First-principles data

| crystal | space group | case | functional | remark | result | observed |
|---|---|---|---|---|---|---|
| AlMn2B2 MAB phase | #65 | Mo_{Mn} defect, Mo doping level: 25% | WC | - | electronic density of states near the Fermi level (within about 0.4 eV) 0.582 states/eV per atom; spin polarisation in the vicinity of the Fermi level 22.32 %; total magnetization of the cell 0.926 μB; largest local spin magnetic moment μ_spin 0.538 μB | - |
| Sb2STe2 | #160 | atomically thin sheet, 1L | PBE+D3(BJ) | - | energy of cleavage 0.5 J/m^2 | - |
| rhombohedral CuLaO3 | - | - | PBE | - | ρ 7.04 g cm⁻³; ΔE vs. competing phases 44 meV atom⁻¹; E_coh 5.40 eV atom⁻¹; density of states at the Fermi level 0.23 per eV per atom | - |
| SnLiTeI | #123 | gap: HSE06, wavelength: 589, thickness: 500 | r2SCAN+rVV10 with independent particles and HSE06's gap, at long wavelengths | - | index of refraction n(λ → ∞) at the independent-particle level 4.96; IPA birefringence Δn(0) in the static limit 1.772 | - |
| Mn5GeO8 | #44 | - | r²SCAN | - | maximum local magnetic moment 3.91 μB; magnetization 0.26 T; abs(P(E_F)) 28 % | - |
| HgZnS2 | R3m | - | PET-OMAD-S (machine-learned potential) | - | G_VRH 22.65 GPa; Young's modulus E in the Hill approximation 60.92 GPa; C11 96.15 GPa; C12 46.37 GPa; C13 46.50 GPa; C33 120.3 GPa | - |
| TcCsCl5 | #59 | - | r2SCAN+rVV10 | - | maximum local magnetic moment 1.94 μB; magnetization 0.00 T; min(E_non-FM) − E_FM -14 meV per magnetic atom | - |
| OsHf6Sb2 | #189 | - | PBEsol | - | PBEsol temperature derivative of pressure at constant volume and 300 K 3.61 MPa/K; absolute value of the thermal pressure coefficient at 300 K (PBEsol) 3.61 MPa/K | - |
| Ti12Hg7Sr5O36 | #71 | - | r2SCAN with independent particles and HSE06's gap, at long wavelengths | - | IPA birefringence Δn(0) in the static limit 0.079 | - |
| SnPd2La2 | #127 | - | PBE | - | ρ 8.07 g cm⁻³; ΔE vs. competing phases -17 meV atom⁻¹; E_coh 4.72 eV atom⁻¹; density of states at the Fermi level 0.60 per eV per atom | - |
| ScNi2SbO6 | #146 | - | spin-polarised G₀W₀@r2SCAN (with PBE+U's spin-orbit coupling added) | - | energy separation between spin-up and spin-down conduction band minima from single-shot GW on r2SCAN with SOC 0.00 eV; E_g (r²SCAN+G₀W₀+SOC) 3.92 eV; r2SCAN+G0W0+SOC separation between the conduction band edge and the lowest unoccupied d state 0.56 eV | - |
| CaFeVO5 | Pbam | - | r²SCAN | - | maximum local magnetic moment 3.73 μB; magnetization 0.00 T; min(E_non-FM) − E_FM -18 meV per magnetic atom | - |
| BiNa2Cs | #166 | - | PBE | - | net magnetization 0.0 Bohr magnetons per atom | - |
| MgZnSn2O6 | R3 | - | HSE06@PBE | - | computed band-gap energy 4.1 eV | - |
| half-Heusler ZnLiAs | - | - | r2SCAN+rVV10 | - | hole conductivity effective mass (directional harmonic mean) 0.166 mₑ | - |
| cubic RbClO4 | #216 | - | a learned potential, harmonic, on a structure that the potential relaxed and DFT didn't | - | minimum optical mode frequency at Γ from a machine-learning force field (MLFF, imaginary modes negative) -46 cm-1; highest zone-centre mode wavenumber from an ML force field neglecting LO/TO splitting 1120 cm-1; lowest cell-doubling zone-boundary phonon frequency (MLIP, imaginary modes shown as negative) -46 cm-1; most negative phonon frequency (MLIP, 0 if no imaginary modes) -47 cm-1; highest phonon frequency from a machine-learned interatomic potential 1179 cm-1 | - |
| alpha-Li2O | - | - | rigid-ion Morse (force field) | without LO-TO splitting | top zone-centre optical mode 561 cm-1 | highest zone-centre phonon = 520 cm⁻¹ (antifluorite, powder, Raman spectroscopy) |
| B2 OsTi | - | - | LDA | doubtful | Fermi velocity averaged over the Fermi surface 7.067 10⁵ m/s | - |
| Be2LiNaF6 | #122 | - | r2SCAN+rVV10 | - | net magnetization 0.0 Bohr magnetons per atom | - |
| SmNi2Sn2 | P4/nmm | - | r²SCAN | 4f moments left out | net magnetization 0.0 Bohr magnetons per atom | - |
| CuY2LiTe4 | #26 | - | r²SCAN | - | V/N 30 Å3/atom | - |
| NbTiHf2N4 | #119 | - | RPBE | - | computed band-gap energy 0.0 eV | - |
| cubic PdCs2Br6 | - | - | r²SCAN | - | V/N 35 Å3/atom | - |
| Pd2CaSi2 | #139 | same cell size and shape as CaNi2Si2 | PBE | - | electronic density of states near the Fermi level (within about 0.2 eV) 0.527 states/eV per atom | - |